Computed values

GW (G0W0@PBE) predicts that rock-salt MgS in Fm-3m (+2% uniaxial strain along [001]) has a calculated energy band gap of 4.10 eV.
r²SCAN+rVV10 gives NaYBe4N4 in I4/mcm a calculated energy band gap of 2.78 eV.
r²SCAN+U predicts that FeCoNiO4 in Imma has a calculated energy band gap of 1.56 eV.
PBE+D3(BJ) predicts that LiIn in Pm-3m has a calculated energy band gap of 0.00 eV.
DFT (r2SCAN) gives Na2PdCl4 in C2/m (no spin) a calculated energy band gap of 1.29 eV.
hybrid DFT (HSE06) gives GaCaSiH in P3m1 (+1.5% isotropic strain within the (0001) plane) a calculated energy band gap of 0.55 eV.
DFT (r2SCAN) predicts that beta-Be3N2 has a calculated energy band gap of 4.01 eV. When Be3N2 (Ia-3) is measured, the band gap is 3.8 eV (film, ellipsometry).
DFT (r2SCAN) gives a sheet of Tl2Se a calculated energy band gap of 1.47 eV.
hybrid DFT (HSE06) predicts that PaTlO4 in P4/nbm has a calculated energy band gap of 3.34 eV.
DFT-PBEsol gives In3Cu2Ba in P6/mmm a calculated energy band gap of 0.00 eV.
HSE06@PBE predicts that AlB2N3 in I-4m2 (+0.5% biaxial strain in the (100) plane) has a calculated energy band gap of 4.49 eV.
DFT-PBE predicts that Y2B3C2 in Cmmm has a calculated energy band gap of 0.00 eV.
HSE06@PBE predicts that chalcopyrite LiGaTe2 in I-42d has a calculated energy band gap of 2.39 eV. Experimentally, it has a band gap of 2.31 eV (chalcopyrite).
hybrid DFT (HSE06) predicts that Re2AgKO8 in I-4 has a calculated energy band gap of 4.17 eV.
DFT (r2SCAN) gives BiAgCs2Cl6 double perovskite in Fm-3m a calculated energy band gap of 2.18 eV. In experiments on it, the band gap is 2.77 eV (cubic double perovskite, powder, optical absorption).
hybrid DFT (HSE06) gives Ti2CaSrO6 in Pmn21 a calculated energy band gap of 3.79 eV.